| compound | space group | case | functional | result | experiment |
|---|---|---|---|---|---|
| 1T-RhTe₂ | - | - | r2SCAN+rVV10 | energy above the hull (EAH) 38 meV/atom; atomisation energy per atom 4.05 eV per atom; DOS at EF 0.53 per eV per atom; bare Sommerfeld coefficient 3.75 mJ/(mol K²); crystallographic density Dx 8.26 g/cm^3; spin-orbit-corrected formation energy per atom -0.440 eV per atom | density 8.26 g/cm³ (X-ray density) |
| BaCaAl | I4mm | - | DFT-r2SCAN | energy above the hull (EAH) 75 meV/atom; atomisation energy per atom 2.69 eV per atom; DOS at EF 0.36 per eV per atom; bare Sommerfeld coefficient 2.52 mJ/(mol K²); crystallographic density Dx 2.99 g/cm^3 | - |
| Ag₂As₂Se₅ | C2/m, #12 | - | r2SCAN+rVV10 | energy above the hull (EAH) 96 meV/atom; atomisation energy per atom 2.92 eV per atom; DOS at EF 0.36 per eV per atom; bare Sommerfeld coefficient 7.56 mJ/(mol K²); crystallographic density Dx 5.52 g/cm^3 | - |
| Hg₂MnTa₂Se₆ | C2/m, #12 | - | r2SCAN+rVV10 | energy above the hull (EAH) 106 meV/atom; atomisation energy per atom 4.06 eV per atom; DOS at EF 0.06 per eV per atom; bare Sommerfeld coefficient 1.6 mJ/(mol K²); crystallographic density Dx 7.44 g/cm^3; spin-orbit-corrected formation energy per atom -0.609 eV per atom | - |
| PdSe₂ | Pa-3, #205 | - | PBEsol+DMFT | electronic specific-heat coefficient γ 5.562 mJ/(mol K²) | - |
| ScHfGa₃ | Cmcm, #63 | - | DFT-r2SCAN | energy above the hull (EAH) 37 meV/atom; atomisation energy per atom 4.36 eV per atom; DOS at EF 0.40 per eV per atom; bare Sommerfeld coefficient 4.75 mJ/(mol K²); crystallographic density Dx 8.06 g/cm^3; spin-orbit-corrected formation energy per atom -0.580 eV per atom | - |
| Ru₂ZrGe | Fm-3m, #225 | - | DFT-r2SCAN | isochoric heat capacity CV at T = 50 K 18.8 J/(mol K); isochoric heat capacity CV at T = 100 K 58.0 J/(mol K); isochoric heat capacity CV at T = 200 K 86.0 J/(mol K); isochoric heat capacity CV at T = 298 K 93.2 J/(mol K); isochoric heat capacity CV at T = 600 K 98.0 J/(mol K); isochoric heat capacity CV at T = 1000 K 99.2 J/(mol K) | - |
| AuCu | P-6m2 | - | DFT-PBEsol | standard entropy at 298.15 K 84.56 J/(mol K) | Cu0.5Au0.5 (P4/mmm): standard entropy 40.97 J/(mol K) (298.15 K, isothermal calorimetry) |
| FeCoSe₃ | Cmc2₁, #36 | - | PBEsol+DMFT | electronic specific-heat coefficient γ 10.285 mJ/(mol K²) | - |
| Gd₂Si₂O₇ | C2/m, #12 | - | DFT-r2SCAN | phonon entropy at 50 K 16 J/(mol K); phonon entropy at 100 K 55 J/(mol K); phonon entropy at 200 K 134 J/(mol K); phonon entropy at 298 K 202 J/(mol K); phonon entropy at 600 K 356 J/(mol K); phonon entropy at 1000 K 486 J/(mol K) | - |
| Fe₂Pt | C2/m, #12 | - | DFT-r2SCAN | energy above the hull (EAH) 43 meV/atom; atomisation energy per atom 5.21 eV per atom; DOS at EF 0.61 per eV per atom; bare Sommerfeld coefficient 4.29 mJ/(mol K²); crystallographic density Dx 12.65 g/cm^3; spin-orbit-corrected formation energy per atom -0.202 eV per atom | - |
| Ti2AlN | P63/mmc | - | r2SCAN, harmonic | r2SCAN vibrational entropy at 298 K 70.4 J/(mol K); highest q = 0 phonon frequency from the analytic part of the r2SCAN dynamical matrix 601 cm⁻¹; r2SCAN imaginary soft-mode frequency (most negative value, 0 if none) 0 cm⁻¹; lowest Γ-point optical phonon frequency (r2SCAN, negative if imaginary) 108 cm⁻¹; phonon DOS centroid (r2SCAN) 345 cm⁻¹; DFT-r2SCAN zero point energy 64.2 meV/atom | - |
| Nb3Ru4Zn | P4/mmm | - | DFT-r2SCAN | energy above the hull (EAH) 13 meV/atom; atomisation energy per atom 6.09 eV per atom; DOS at EF 0.40 per eV per atom; bare Sommerfeld coefficient 7.60 mJ/(mol K²); crystallographic density Dx 10.27 g/cm^3 | - |
| Zr4VB3N2 | R-3m | on the lattice of Zr4VC3N2 | PBEsol+DMFT | electronic specific-heat coefficient γ 5.91 mJ/(mol K²) | - |
| Hf₄Al₃ | P6/mmm, #191 | - | a learned potential, quasi-harmonic to first order, at constant pressure, on a structure that the potential relaxed and DFT didn't | MLIP-predicted specific heat at constant pressure at 300 K 163.8 J/(mol K) | - |
| CoIrPt2Cu2 | C2/m | 1 + 1 superlattice | PBEsol+DMFT | electronic specific-heat coefficient γ 62.76 mJ/(mol K²) | - |
| BaSr3Ir | Cmc21 | - | r2SCAN+rVV10 | energy above the hull (EAH) 14 meV/atom; atomisation energy per atom 3.28 eV per atom; DOS at EF 0.56 per eV per atom; bare Sommerfeld coefficient 6.60 mJ/(mol K²); crystallographic density Dx 4.32 g/cm^3; spin-orbit-corrected formation energy per atom -0.122 eV per atom | - |
| Sc₄AuCBi | Cmcm, #63 | - | DFT-r2SCAN | energy above the hull (EAH) 45 meV/atom; atomisation energy per atom 4.97 eV per atom; DOS at EF 0.49 per eV per atom; bare Sommerfeld coefficient 8.05 mJ/(mol K²); crystallographic density Dx 6.91 g/cm^3; spin-orbit-corrected formation energy per atom -0.766 eV per atom | - |
| KRh₂P₂ | I4/mmm, #139 | - | PBEsol+DMFT | electronic specific-heat coefficient γ 3.565 mJ/(mol K²) | - |
| ScCr₂VO₆ | R3, #146 | - | r2SCAN+U | isochoric heat capacity CV at T = 50 K 10 J/(mol K); isochoric heat capacity CV at T = 100 K 51 J/(mol K); isochoric heat capacity CV at T = 200 K 136 J/(mol K); isochoric heat capacity CV at T = 298 K 183 J/(mol K); isochoric heat capacity CV at T = 600 K 229 J/(mol K); isochoric heat capacity CV at T = 1000 K 242 J/(mol K) | - |
| Co₂Se₃ | P2₁/m, #11 | +0.5% [001] uniaxial strain | PBEsol+DMFT | electronic specific-heat coefficient γ 8.530 mJ/(mol K²) | - |
| La₂PaN₄ | Pbam, #55 | - | DFT-r2SCAN | energy above the hull (EAH) 72 meV/atom; atomisation energy per atom 6.34 eV per atom; DOS at EF 0.19 per eV per atom; bare Sommerfeld coefficient 3.22 mJ/(mol K²); crystallographic density Dx 8.02 g/cm^3; spin-orbit-corrected formation energy per atom -1.603 eV per atom | - |
| CaY8 | I4/mmm | - | DFT-r2SCAN | energy above the hull (EAH) 91 meV/atom; atomisation energy per atom 3.80 eV per atom; DOS at EF 1.00 per eV per atom; bare Sommerfeld coefficient 21.33 mJ/(mol K²); crystallographic density Dx 4.00 g/cm^3 | - |
| Mg2PtAu6 | C2/m | - | DFT-r2SCAN | energy above the hull (EAH) 35 meV/atom; atomisation energy per atom 3.67 eV per atom; DOS at EF 0.28 per eV per atom; bare Sommerfeld coefficient 5.85 mJ/(mol K²); crystallographic density Dx 15.45 g/cm^3; spin-orbit-corrected formation energy per atom -0.379 eV per atom | - |